FeGe2 (P4/mmm) by DFT (r2SCAN) → mean atomic volume 15 Å³ per atom
CuZnCoFeS4 (P2) by r²SCAN+rVV10 → mean atomic volume 18 Å³ per atom
Zn(NH2)Cl (I4mm) by DFT (r2SCAN) → mean atomic volume 16 Å³ per atom
PdCu5Al2 (P4/mmm) by DFT (r2SCAN) → mean atomic volume 12 Å³ per atom
Ta2O5 (C2/m), [001] axis strained uniaxially by +1.6% by PET-OMat-S (machine-learned potential) → mean atomic volume 19 Å³ per atom [measured: unstrained Ta2O5 (Pmmm): volume = 12.73 Å³/atom (diffraction)]
Zr6MnCu (I4/mmm) by DFT (r2SCAN) → mean atomic volume 20 Å³ per atom
BaMgCdBi2 (P3m1) by r²SCAN+rVV10 → mean atomic volume 34 Å³ per atom
GaAlBAs2P (P1), P1-type order, 56% pairs of dissimilar atoms by DFT (r2SCAN) → mean atomic volume 19 Å³ per atom
Ag2Au (I4/mmm) by DFT-PBEsol → mean atomic volume 17 Å³ per atom
CrCo (Cm) by DFT (r2SCAN) → mean atomic volume 12 Å³ per atom
IrS2Br (R-3m) by DFT (r2SCAN) → mean atomic volume 21 Å³ per atom
BaNiCu2 (R3m), under biaxial strain of +1% in the (0001) plane by DFT-PBEsol → mean atomic volume 20 Å³ per atom
Co2C (Pnnm), [100] axis strained uniaxially by +2.4% by DFT-PBEsol → mean atomic volume 9 Å³ per atom [measured: unstrained Co2C (Pnnm): volume = 9.38 Å³/atom (diffraction)]
La2PdAl2 (C2/m) by DFT (r2SCAN) → mean atomic volume 24 Å³ per atom
chalcopyrite CuAlSe2, under biaxial strain of +3% in the (100) plane by DFT-PBEsol → mean atomic volume 22 Å³ per atom [measured: unstrained CuAlSe2 (I-42d): volume = 21.54 Å³/atom (diffraction)]
Cu(C3H4O3N)2·2H2O (P-1) by r²SCAN+rVV10 → mean atomic volume 9 Å³ per atom [measured: volume = 9.14 Å³/atom (100 K, diffraction)]
NiAl2 (Fm-3m) by DFT (r2SCAN) → mean atomic volume 15 Å³ per atom
ordered Sn0.25Si0.375Ge0.375 (Cm) by GFN1-xTB (tight binding) → mean atomic volume 25 Å³ per atom
Y2Pt3Cu (R-3m) by MACE-MPA-0 (machine-learned potential) → mean atomic volume 18 Å³ per atom
Cr2(PO4)(P2O7) (C2/c) by hybrid DFT (HSE06) → mean atomic volume 12 Å³ per atom
Rb2NaIn3Te6 (P-3m1) by r²SCAN+rVV10 → mean atomic volume 33 Å³ per atom
ScZrCoRu (F-43m) by DFT (r2SCAN) → mean atomic volume 16 Å³ per atom
TaW3 (Cmcm) by DFT-PBEsol → mean atomic volume 16 Å³ per atom
KNa2BS3 (Pmmn) by r²SCAN+rVV10 → mean atomic volume 24 Å³ per atom